Computed values

At the r²SCAN level, rhombohedral AlAu4Mg2Sr (R-3m) shows a DOS at the Fermi level (SOC included) of 0.41 per eV per atom. According to MS-PBEl, rhombohedral Sc2SiSe (R-3m) (-1.5% uniaxial strain along [11-20]) has a calculated band gap of 0.00 eV. According to the RPA on formation and cohesion (on r2SCAN's orbitals), Be2SeS (R3m) has an E_coh (RPA) of 4.04 eV/atom and a RPA formation energy of -1.16 eV/atom. At the r²SCAN level, tetragonal GaZn2Fe (I4/mmm) shows an electric field gradient V_zz at Ga of 8.41 ×10²¹ V/m², a η_Q(Ga) of 0.00, a Ga quadrupolar coupling constant C_Q (absolute value) of 34.8 MHz and a highest pure quadrupole resonance frequency of gallium of 17.4 MHz. According to r2SCAN+U+rVV10, orthorhombic CuAgTl2Br5 (Cmc21) has a magnetic moment per atom of 0.05 μB/atom. At the r2SCAN+rVV10 shifted to the HSE06 gap level, trigonal ThInNaBr6 (P-31c) shows a long-wavelength refractive index of 1.90, an electronic contribution to the dielectric constant of 3.60, a refractive index at 589 nm of 1.96, a Δn(λ → ∞) of 0.002, an optical birefringence at 589 nm of 0.001 and a reciprocal dispersive power of 19. At the r²SCAN level, SrAl2O4 (P6122) shows a band gap E_g neglecting spin-orbit coupling (r2SCAN) of 4.64 eV. Experimentally, SrAl2O4 (P21) has an optical gap of 6.5 eV (onset of fundamental absorption in VUV spectra). According to r2SCAN+rVV10 with HSE06 band edges, interstitial zirconium in 1T-zirconium disulfide (P-3m1) has an unpaired electron count at charge +4 of 0.00, an unpaired electron count at charge +3 of 1 and an unpaired electron count at charge +2 of 0.00. At the r2SCAN+rVV10 level, rhombohedral HfHgSe2 (R3m) shows an n-type DOS effective mass of 1.3 m_0, an effective density of states for electrons at T = 300 K of 3.5e+19 cm^-3, an E_CB2 − E_CB1 of 2.07 eV, an effective mass of a hole (m*_h) of 1.0 m_0, a density-of-states mass m_d* for holes of 3.8 m_0 and an effective density of states for holes at T = 300 K of 1.9e+20 cm^-3. According to r2SCAN+rVV10, trigonal ScMgRbCl6 (P-31c) has an in-plane (ab) electron effective mass of 38 m_0. According to r²SCAN, cubic Ni3SrP3 (Pm-3n) has a plasma energy ħω_p of 4.23 eV, a root mean square (RMS) electron velocity on the Fermi surface of 4.35 ×10⁵ m/s and a ρ·λ of 13.4 ×10⁻¹⁶ Ω m². At the GGA-PBEsol level, rhombohedral Mg4KAs3 (R-3m) (on the lattice of KMg4Sb3) (remark: without LO-TO splitting) shows a highest phonon wavenumber at q = 0 (without LO–TO splitting) of 318 1/cm. At the r2SCAN+U level, monoclinic CoZnCa3O6 (C2/c) shows a Ca root mean square displacement (1D RMSD) at 298 K of 0.075 Å, a Zn root mean square displacement (1D RMSD) at 298 K of 0.081 Å, a Co root mean square displacement (1D RMSD) at 298 K of 0.056 Å and an O root mean square displacement (1D RMSD) at 298 K of 0.081 Å. According to r2SCAN+rVV10 with HSE06 band edges, hexagonal ZnO(11-20) with an orthorhombic CuSe2(010) overlayer (remark: this method failed a lab check: a barrier's change between two metals on one substrate) has a Schottky barrier to the conduction band of 1.10 eV and a Schottky barrier to the valence band of 1.42 eV. According to HSE, monoclinic SnGeSTe (Pm) (remark: doubtful: it includes the strain energy of another functional's geometry) has an enthalpy of formation of -0.21 eV/atom. At the HSE level, trigonal ZnMgSe2 (P3m1) shows an electronic contribution to the dielectric constant of 5.08, a refr. index of 2.25, an optical birefringence of 0.012, a reflectivity below the band gap of 0.149 and an optical polarizability of 13.3 Å³ per formula unit. According to r²SCAN, orthorhombic NbHfN2 (Pmm2) has an atomic volume of 11.4 A^3/atom. According to r²SCAN, hexagonal RhZr6Sb2 (P-62m) has a DOS at the Fermi level (SOC included) of 0.63 per eV per atom. According to r²SCAN, tetragonal Pd9ZrTe2 (P4/mmm) has an Im ε_inter at ħω = 0.5 eV of 85, an Im ε_inter at ħω = 0.75 eV of 48, an Im ε_inter at ħω = 1 eV of 31, an Im ε_inter at ħω = 1.25 eV of 18, an Im ε_inter at ħω = 1.5 eV of 17 and an Im ε_inter at ħω = 2 eV of 24. At the r2SCAN+rVV10 with HSE06 band edges level, a nitrogen vacancy in orthorhombic Li(NH3)BH4 (lithium borohydride monoammoniate) (Pnma) shows a zero-phonon energy for hole capture at a centre of charge -1 of 4.04 eV, a relaxation energy for hole capture in charge state -1 of 2.40 eV, a peak photon energy emitted if hole capture by the -1 charge state is radiative of 1.65 eV and a photoluminescence linewidth at 300 K for recombination of a valence-band hole with the defect in charge state -1 of 0.97 eV. At the r²SCAN level, tetragonal Ba4GeP (P4/mmm) shows a bulk modulus B_0 of 27 GPa. At the r²SCAN level, cubic PtMo3N (Pm-3m) shows an Im ε_inter at ħω = 0.5 eV of 112, an Im ε_inter at ħω = 0.75 eV of 59, an Im ε_inter at ħω = 1 eV of 45, an Im ε_inter at ħω = 1.25 eV of 36, an Im ε_inter at ħω = 1.5 eV of 35 and an Im ε_inter at ħω = 2 eV of 20. At the r²SCAN level, TiTa2Rh3 (Cmmm) shows a density of states at the Fermi energy of 0.79 per eV per atom. According to r²SCAN, tetragonal GaPtO4 (I41md) has a bulk modulus B_0 of 233 GPa. According to r²SCAN, orthorhombic Al3Cu3Ti2 (Pmmm) has an electric field gradient V_zz at Ti of 0.35 ×10²¹ V/m², a η_Q(Ti) of 0.41, a Ti quadrupolar coupling constant C_Q (absolute value) of 2.07 MHz and a highest pure quadrupole resonance frequency of titanium of 0.437 MHz. At the r2SCAN+rVV10 with HSE06 band edges level, promethium on the calcium site in monoclinic Al2CaBa2As4 (C2/m) (in the growth that favours it most) shows a defect formation energy at mid-gap of 0.01 eV. According to r2SCAN with spin–orbit coupling, monoclinic RhFeNa2O4 (P2/m) has an orbital moment per Rh atom for M ∥ [1 0 −0.16] of -0.003 μB and a μ_orb of Rh (spins ∥ b) of -0.001 μB. At the r²SCAN level, monoclinic CdAgNaSe2 (P2/m) shows a magnetic moment per atom of 0.00 μB/atom. According to r²SCAN, monoclinic Sn4Ag2Y3 (C2/m) has a plasma energy ħω_p of 2.98 eV, a root mean square (RMS) electron velocity on the Fermi surface of 5.55 ×10⁵ m/s, a ρ·λ of 32.0 ×10⁻¹⁶ Ω m², a minimum unscreened plasma frequency of 2.44 eV, an ω_p,max of 3.29 eV and a ρλ product along the best axis of 27.5 ×10⁻¹⁶ Ω m². According to HSE06 with spin–orbit coupling, n-type conduction in tetragonal CdAg2SiTe4 (I-42m) has a peak relaxation-time-normalized power factor at 300 K of 4.1 ×10¹⁰ W/(m K² s), a peak relaxation-time-normalized power factor at 600 K of 14 ×10¹⁰ W/(m K² s) and a peak relaxation-time-normalized power factor at 900 K of 26 ×10¹⁰ W/(m K² s). At the r2SCAN+rVV10 level, tetragonal CuEuK2Cl6 (I4/mmm) shows an energy above hull (E_hull) of 61 meV/atom, an atomisation energy per atom of 3.62 eV/atom and a calculated density of 3.08 g/cm^3. According to r2SCAN+rVV10, monoclinic Y4Sb2TeSe (P2/m) has a width of the hyperbolic region of 0.00 eV and a mean imaginary dielectric constant ε₂ due to interband transitions at wavelengths of 800 to 2500 nm of 2.1.